{"compound": "orthorhombic Mg₂Pt₄In₃", "space_group": "Cmce", "method": "DFT-r2SCAN", "mean atomic volume [Å³/atom]": 19.2}
{"compound": "tetragonal Pd₁₄InTe", "space_group": "P4/mmm", "method": "DFT-r2SCAN", "ρλ product along the least favorable axis [×10⁻¹⁶ Ω m²]": 15.7}
{"compound": "hexagonal Au₃Al", "space_group": "P6̄m2", "method": "DFT-r2SCAN", "near-Fermi-level density of states (DOS, window half-width ≈ 0.2 eV) [states/eV per atom]": 0.214, "⟨vF⟩ [10⁵ m/s]": 8.793, "direction-averaged Drude plasma frequency [eV]": 6.005, "intraband plasma frequency ωp (E ∥ ab) [eV]": 5.880, "Drude plasma energy ħω_p along the c axis [eV]": 6.247, "directionally averaged resistivity–mean free path product [10⁻¹⁶ Ω m²]": 15.61}
{"compound": "monoclinic Tl₂Ta₂(HP₅O₁₆)(PO₄)₂", "space_group": "P2₁/m", "method": "DFT-r2SCAN", "elastic stiffness C11 [GPa]": 82.0, "elastic stiffness C12 [GPa]": 16.7, "elastic stiffness C13 [GPa]": 14.1, "elastic stiffness C22 [GPa]": 47.7, "elastic stiffness C23 [GPa]": 16.2, "elastic stiffness C33 [GPa]": 86.0}
{"compound": "rhombohedral CrSb₃Se₈", "space_group": "R3̄m", "method": "DFT-HSE06", "net spin moment [Bohr magnetons per atom]": 0.23}
{"compound": "wolframite-type InNbO₄", "method": "DFT-r2SCAN", "mean atomic volume [Å³/atom]": 12.1, "measured": "volume 11.96 Å³/atom (diffraction)"}
{"compound": "monoclinic SbS₂", "space_group": "C2/m", "method": "r2SCAN+rVV10", "hull distance [meV atom⁻¹]": 7, "cohesion energy [eV atom⁻¹]": 3.24, "density [g/cm^3]": 4.30, "spin-orbit-corrected formation energy per atom [eV atom⁻¹]": -0.250}
{"compound": "tetragonal HfRh₅Zn₄", "space_group": "P4/mmm", "method": "DFT-r2SCAN", "unscreened Drude plasma energy [eV]": 5.10, "minimum principal-axis bare plasma energy ħω_p,min [eV]": 4.61, "lowest volume plasmon energy Ep [eV]": 13.01, "Q_LSP (−ε′/ε″) at 633 nm": 0.03, "solar absorptance αs (opaque) [%]": 41, "daylight transmission at 10 nm thickness [%]": 28}
{"compound": "tetragonal Sc₂MgIr", "space_group": "P4/mmm", "method": "DFT-r2SCAN", "formation enthalpy [eV atom⁻¹]": -0.60}
{"compound": "monoclinic K₂AcNpO₆", "space_group": "P2₁/c", "method": "DFT-r2SCAN", "hull distance [meV atom⁻¹]": 27, "cohesion energy [eV atom⁻¹]": 5.47, "density [g/cm^3]": 6.13, "spin-orbit-corrected formation energy per atom [eV atom⁻¹]": -2.845}
{"compound": "Rh5Ge2Si", "space_group": "Pbam", "method": "DFT-r2SCAN", "4d-projected electron count per Rh site in the occupied bands": 8.4, "barycentre of the filled part of the Rh 4d band referenced to the Fermi energy [eV]": -2.93, "4s-projected electron count per Ge site in the occupied bands": 1.3, "barycentre of the filled part of the Ge 4s band referenced to the Fermi energy [eV]": -9.94, "4p-projected electron count per Ge site in the occupied bands": 2.6, "barycentre of the filled part of the Ge 4p band referenced to the Fermi energy [eV]": -4.74}
{"compound": "hexagonal LaCuO₂", "space_group": "P6₃/mmc", "system": "+0.5% biaxial strain in the (0001) plane", "method": "DFT-HSE06", "computed VBM–CBM gap [eV]": 3.86}